DFT results

Formula  Space group  System  Method  Remark  Result  measured
MgCdSi2P4  I-4  dysprosium dopant on a cadmium site  r2SCAN with HSE06 band edges  4f levels left out  donor level (0/+) above E_v 1.99 eV; donor ionization energy (0/+) 0.12 eV  -
AgBiTe2  Pnma  -  r2SCAN+rVV10  -  E_f -0.1 eV/atom  -
Cd2ZnTe2Se  Cmc21  -  r2SCAN  signs depend on the cell's orientation  SHG coefficient d33 -47.3 pm/V; SHG coefficient d31 20.8 pm/V; SHG coefficient d32 19.8 pm/V  -
Mo3Co2BeC  Fd-3m  -  r2SCAN  -  modulus of rigidity 138 GPa; Young's modulus (Y) 351 GPa  -
intermetallic Sc2TaCo3  Cmmm  -  r2SCAN  -  interband imaginary permittivity ε″ at 0.5 eV 40; interband imaginary permittivity ε″ at 0.75 eV 17; interband imaginary permittivity ε″ at 1 eV 16; interband imaginary permittivity ε″ at 1.25 eV 14; interband imaginary permittivity ε″ at 1.5 eV 15; interband imaginary permittivity ε″ at 2 eV 17  -
GeNb2Se6  C2/m  -  r2SCAN+rVV10  -  interband imaginary permittivity ε″ at 0.5 eV 9.7; interband imaginary permittivity ε″ at 0.75 eV 6.5; interband imaginary permittivity ε″ at 1 eV 9.7; interband imaginary permittivity ε″ at 1.25 eV 10; interband imaginary permittivity ε″ at 1.5 eV 13; interband imaginary permittivity ε″ at 2 eV 10  -
Nb2AuC  R-3m  -  RPA@r2SCAN  -  E_f -0.5 eV/atom  -
CaPt3P (calcium platinum phosphide)  P4/nmm  -  r2SCAN  -  SC gap 1.3 meV; relative spread of SC gap values 73 %; λ_L 78 nm; coherence length in the superconducting state 36 nm; electronic specific heat coefficient γ including electron-phonon enhancement 11 mJ/(K² mol of formula units); total density of states at E_F (spin up + spin down) 0.43 per eV per atom  -
Cs4RhO4 (cesium rhodium oxide)  I4/m  -  r2SCAN+rVV10  -  convex hull distance ΔE_hull 8 meV/atom; cohesive energy (E_coh) 3.59 eV/atom; ρ 5.42 g cm⁻³  -
intermetallic Sc2Mg6Zr  P6/mmm  -  r2SCAN  -  volume-normalized absorption cross section of a small nanosphere in water (400–700 nm) 31 μm²/μm³; volume-normalized absorption cross section of a small nanosphere in water (700–1350 nm) 5.0 μm²/μm³  -
intermetallic Ta6Mo5Ga  Immm  -  r2SCAN  -  V_zz(Ga) 0.98 ×10²¹ V/m²; (V_xx − V_yy)/V_zz at the Ga site 0.79; Ga quadrupolar coupling magnitude 4.07 MHz; highest-frequency Ga NQR line 2.24 MHz  -
Na4Mn3USe8 (sodium manganese uranium selenide)  R-3m  -  r2SCAN  -  magnitude of the Mn spin magnetic moment with spin-orbit coupling 4.29 Bohr magnetons; magnitude of the U spin magnetic moment with spin-orbit coupling 0.98 Bohr magnetons  -
K2AgAs3Se6  P21/c  nitrogen dopant on a selenium site, Wyck. 4e, frac. coords 0.22 0.09 0.92, defect's lowest-energy growth limit  r2SCAN+rVV10 with HSE06 band edges  -  formation energy (E_F = E_g/2) 2.36 eV  -
BiInS2 (bismuth indium sulfide)  R-3m  -  r2SCAN+rVV10  -  R(450 nm) 58 %; R(550 nm) 59 %; R(633 nm) 55 %; R(650 nm) 54 %  -
3R-LaCuO2  -  uniaxial strain ε = +3% along [11-20]  MACE-MPA-0 (machine-learned potential)  without LO-TO splitting  maximum zone-center phonon frequency (no LO-TO splitting) 621 cm-1  unstrained LaCuO2 (3-layer polytype, R-3m): highest zone-centre phonon = 652 cm⁻¹ (powder, Raman)
intermetallic Fe5Ir  Cmmm  (110) slab, Fe-terminated, with Fe, Fe and Ir beneath and, on the other side, Fe-terminated, with Fe and Ir beneath  r2SCAN  -  average surface energy of the two slab faces 2.59 J/m^2; mean direction-averaged surface stress (tensile positive) 0.6 N/m  -
Sr2Pb2Mg2P2BiSb  Cm  -  HSE06  -  theoretical E_g^dir 0.907 eV  -
ordered Mg0.5Zn0.5O  P-6m2  -  HSE06  -  theoretical bandgap energy 2.8 eV  Mg0.5Zn0.5O (alloy): band gap = 4.5 eV (film, metastable solid solution)
Sr2(O2)F2  C2/m  (001) slab, F-terminated, with Sr beneath, from the bulk band edges  HSE06  -  surface ionisation energy 5.7 eV  -
Ba4BiSbO  I4mm  -  r2SCAN+rVV10  -  total magnetic moment per atom 0.0 μB per atom  -
intermetallic W2MoCo3  Pmm2  +1.2% (010) biaxial strain  HSE06  -  theoretical bandgap energy 0.0 eV  -
a-O0.7143Nb0.2857  -  lithium interstitial, mean value for the sites sampled  HSE06  this method failed its lab check; a learned potential made the glass; the carrier often lies away from the defect  donor level (0/+) above E_v 3.89 eV; donor ionization energy (0/+) 0.42 eV  -
C12H9Br2O4P  Pc  -  HSE06  -  theoretical bandgap energy 5.0 eV  -
Ba2BiI (barium bismuth iodide)  R-3m  -  r2SCAN+rVV10 shifted to the HSE06 gap  -  ordinary index n_o at 589 nm (E ⊥ c) 3.02; refractive index n_c at 589 nm 2.98  -